DFT results

Task: estimate the r²SCAN with spin–orbit coupling result for mobile holes (h⁺) in rhombohedral LuSF (space group R3̄m).
Answer: highest power factor over relaxation time (300 K) 7.6 ×10¹⁰ W/(m K² s), highest power factor over relaxation time (600 K) 21 ×10¹⁰ W/(m K² s) and highest power factor over relaxation time (900 K) 35 ×10¹⁰ W/(m K² s)

Task: estimate the r²SCAN0 result for a substitutional Se impurity at the Te site (SeTe) (next to 3 Sc) in trigonal Sc₂GeSb₂Te₇ (space group P3̄m1) (1 out of 21).
Answer: computed widest gap near the Fermi level 1.283 eV and computed gap between filled and empty levels 1.283 eV

Task: estimate the r²SCAN result for tetragonal Al₂PtPdSc₂Li₂ (space group P4̄m2).
Answer: plasma frequency 3.72 eV, rms Fermi velocity 3.37 ×10⁵ m/s, resistivity times mean free path 12.6 ×10⁻¹⁶ Ω m², lowest plasma frequency 3.61 eV, highest plasma frequency 3.78 eV and resistivity times mean free path along best axis 12.3 ×10⁻¹⁶ Ω m²

Task: estimate the HSE06 with spin–orbit coupling result for mobile holes (h⁺) in tetragonal barium bismuth tantalate (space group I4/mmm).
Answer: highest power factor over relaxation time (300 K) 8.0 ×10¹⁰ W/(m K² s), highest power factor over relaxation time (600 K) 20 ×10¹⁰ W/(m K² s) and highest power factor over relaxation time (900 K) 29 ×10¹⁰ W/(m K² s)

Task: estimate the r²SCAN with spin–orbit coupling result for mobile holes (h⁺) in tetragonal C₁₆H₂₄AgKN₄O₁₂ (space group I4/m) (remark: The holes are so heavy that they may hop rather than move in bands, which the calculation assumes).
Answer: Seebeck coefficient at 600 K (doping 1e+18 per cm³) 732 μV/K, Seebeck coefficient at 600 K (doping 1e+19 per cm³) 534 μV/K, Seebeck coefficient at 600 K (doping 1e+20 per cm³) 335 μV/K and Seebeck coefficient at 600 K (doping 1e+21 per cm³) 136 μV/K

Task: estimate the r²SCAN result for orthorhombic CoTiZr (space group Imma).
Answer: largest spin moment within a sphere 0.45 μB

Q: What does r²SCAN give for Ta2WRu5B2 (space group P4/mbm)?
A: The permittivity at 633 nm (ε1) is 25 and the permittivity at 633 nm (ε2) is 25.

In experiments on SnHfCo2 (Fm-3m), the saturation moment per atom is 0.5025 μB (polycrystal, SQUID magnetometry).
Task: estimate the r²SCAN result for Heusler SnHfCo₂ (space group Fm3̄m).
Answer: largest atomic moment 1.23 μB, magnetisation 0.39 T, size of the spin polarisation at Fermi level 100 % and lead of parallel spins over the best other order 128 meV per magnetic atom

Q: What does r²SCAN give for Ta2VPd8 (space group C2/m)?
A: The sizes of spin moments (with spin-orbit coupling, V) is 1.97 μB.

Task: estimate the r²SCAN+rVV10 result for monoclinic K₂SeCl₈ (space group C2/m).
Answer: energy above hull 61 meV/atom, cohesive energy 2.46 eV/atom and density 2.32 g/cm³

Task: estimate the DD-RSH-CAM result for a substitutional Si impurity at the B site (SiB) in orthorhombic Bi₃B₅O₁₂ (space group Pnma) (Wyckoff position 4c at (0.2, 0.25, 0.99)).
Answer: transition level above valence band (+1/-1) 4.76 eV and transition level below conduction band (+1/-1) 1.15 eV

Q: What does LDA give for trigonal Al₂NiCo₂Ru (space group P3m1) (external pressure of 5 GPa)?
A: The magnetic moment is 0.1 μB/atom.